DFT results

Q: What does GGA-PBEsol give for tetragonal Fe<sub>2</sub>B (space group I4/mcm)?
A: The volume is 8.6 Å^3/atom.
Measurements on it find a volume of 9.24 Å³/atom (diffraction).